Simulation summary

AgBiMo2O8 (silver bismuth molybdenum oxide) (I-4) by r2SCAN with spin–orbit coupling -> valence spin splitting 92 meV, conduction spin splitting 240 meV
double perovskite CaF6He2Zr by GGA-PBEsol -> lowest optical phonon at the zone centre (negative if imaginary) 50.85 cm⁻¹, mean electronic relative permittivity 2.030, long-wavelength refractive index (mean over directions) 1.425, birefringence (extraordinary less ordinary index) 0.000
CdGeP2 chalcopyrite, +4.5% isotropic strain within the (001) plane by r²SCAN -> volume 23.2 Å³/atom; vs lab value: unstrained CdGeP2 (I-42d): volume 22.15 Å³/atom (diffraction)
Cs2GeOSSe (C2/m) by r2SCAN+rVV10 shifted to the HSE06 gap -> refractive index at 589 nm (along b) 1.82, refractive index at 589 nm (at 52° from c) 1.92, refractive index at 589 nm (at 11° from a) 2.07
La3CdAlS7 (P63) by r²SCAN (remark: without LO-TO splitting) -> top optical phonon 464 cm-1
Ho3Ni6Si2 (holmium nickel silicide) (Im-3m), (110) surface by RPBE -> adsorption energy of N by RPBE -2.02 eV
K2IrCl6 (potassium iridium chloride) (Fm-3m) by r2SCAN+rVV10 -> net moment 0.11 μB/atom
TiO2 (I41/amd) by r²SCAN -> theoretical band gap 3.76 eV; vs lab value: TiO2 (phase not stated): band gap 3.21 eV (approximate)
Br4I2K2Tc (C2/m) by r2SCAN with spin–orbit coupling -> orbital moments (spins along b, Br) 0.003 μB
K2CaCu2Cl6 (potassium calcium copper chloride) (C2/m) by r2SCAN+rVV10 -> nearest neighbours (Cu–Cl) 2.21 Å, nearest neighbours (Ca–Cl) 2.70 Å, nearest neighbours (K–Cl) 3.09 Å
Au3Al (I4/mcm) by LDA -> density of states within about 0.4 eV of the Fermi level 0.256 states/eV per atom
Ag4CdGe2S7 (Cc) by r2SCAN shifted to the HSE06 gap -> theoretical onset above band gap 0.11 eV, onset of direct absorption at 10 per μm 2.94 eV, direct absorption at 589 nm 3.2 per μm, efficiency of an ideal solar cell 0.5 μm thick by direct absorption 22.0 %
CaFe3Ti4O12 (calcium iron titanium oxide) (Im-3) by r2SCAN+U -> energy of formation -2.78 eV/atom
Nd3OsO7 (neodymium osmium oxide) (Cmcm) by r²SCAN -> Neel temperature without 4f moments 52 K, mean field temperature without 4f moments 227 K, Curie Weiss temperature without 4f moments -210 K
HfRu2TiO8 (Cmmm) by r²SCAN -> bulk modulus 243 GPa
zircon-type O4SiZr, (Y_Zr–V_O) defect complex by HSE -> metastable transition level above valence band (+1/0) 3.95 eV, metastable transition level below conduction band (+1/0) 2.50 eV, metastable transition level above valence band (0/-1) 3.39 eV, metastable transition level below conduction band (0/-1) 3.07 eV
AlGeP (R3m) by GGA-PBEsol -> mean electron mass 0.27 m_e
PdTe (R3m) by r²SCAN -> mean Bader charge (Pd) -0.11 e, mean Bader charge (Te) 0.11 e
ScNbIn (I4mm) by GGA-PBEsol -> lowest optical phonon at the zone centre (negative if imaginary) 159.7 cm⁻¹
Au3GeP7 (P21/m), negative charge carriers (e⁻) by r2SCAN with spin–orbit coupling (remark: The undoped crystal's own electrons and holes change the coefficient by 10 μV/K or more up to 10²⁰ per cm³ at 300 K, up to 10²⁰ at 600 K and up to 10²¹ at 900 K, and the second set's often at heavier doping and lower temperature too. Those values, of which some even have their sign reversed, hang on the overlap, and on giving electrons and holes the same relaxation time. r2SCAN can close a real gap. HSE06 gives these bands no gap) -> highest power factor over relaxation time (300 K) 2.8 ×10¹⁰ W/(m K² s), highest power factor over relaxation time (600 K) 7.8 ×10¹⁰ W/(m K² s), highest power factor over relaxation time (900 K) 13 ×10¹⁰ W/(m K² s)
monoclinic O2Zr, (Cl_O–Si_Zr) defect complex by HSE -> transition level above valence band (+1/-1) 4.87 eV
ScZn3GaSe6 (scandium zinc gallium selenide) (R3m) by PET-OMAD-S+D3(BJ) (machine-learned potential) -> volume 22.3 Å³/atom
NbCuCo4 (F-43m) by LDA (VWN) -> density of states within about 0.2 eV of the Fermi level 1.462 states/eV per atom, spin polarisation near the Fermi level -54.72 %, largest spin moment on one atom 0.799 μB
ScNiRuSi2 (scandium nickel ruthenium silicide) (I-4m2) by r²SCAN -> field gradient's asymmetry (Ru) 0.00, quadrupole coupling size (Ru) 12.9 MHz, highest NQR line (Ru) 3.88 MHz, field gradient Vzz (Si) -1.67 ×10²¹ V/m², field gradient's asymmetry (Si) 0.62
K3WCl2F6 (P-3m1) by r2SCAN+U -> field gradient Vzz (K) 1.42 ×10²¹ V/m², field gradient's asymmetry (K) 0.75, quadrupole coupling size (K) 2.06 MHz, highest NQR line (K) 1.13 MHz, field gradient Vzz (W) -26.7 ×10²¹ V/m², field gradient's asymmetry (W) 0.04
IrPt8 (I4/mmm) by r²SCAN -> hydrostatic bulk modulus 264 GPa
RbGaH (rubidium gallium hydride) (R-3m) by GGA-PBEsol -> lowest optical phonon at the zone centre (negative if imaginary) 77.36 cm⁻¹
Ba2SnOF6 (Cc), electrons by r2SCAN with spin–orbit coupling -> Seebeck coefficient at 600 K (doping 1e+18 per cm³) -539 μV/K, Seebeck coefficient at 600 K (doping 1e+19 per cm³) -342 μV/K, Seebeck coefficient at 600 K (doping 1e+20 per cm³) -160 μV/K, Seebeck coefficient at 600 K (doping 1e+21 per cm³) -49 μV/K
Al11NO15 (P1) by r²SCAN (remark: signs depend on the cell's orientation) -> Pockels coefficient (r31) 0.01 pm/V, Pockels coefficient (r63) -0.01 pm/V, Pockels coefficient (r13) 0.01 pm/V, Pockels coefficient (r52) -0.01 pm/V, Pockels coefficient (r23) 0.00 pm/V, Pockels coefficient (r41) 0.00 pm/V
cubic CrN, point defect Zn_Cr, 1/16 substitution by SCAN+rVV10 (remark: not the ground state) -> density of states within about 0.4 eV of the Fermi level 0.406 states/eV per atom, spin polarisation near the Fermi level 89.05 %, net spin moment of the cell 43.79 μB, largest spin moment on one atom 2.808 μB
C10H2F4 (P21/c) by r2SCAN+rVV10 -> field gradient Vzz (H) 3.16 ×10²¹ V/m², field gradient's asymmetry (H) 0.00, quadrupole coupling size (H) 0.218 MHz, highest NQR line (H) 0.164 MHz
CuIn2AsTe2 (I-4m2), electrons by HSE06 with spin–orbit coupling -> Seebeck coefficient at 600 K (doping 1e+18 per cm³) -225 μV/K, Seebeck coefficient at 600 K (doping 1e+19 per cm³) -93 μV/K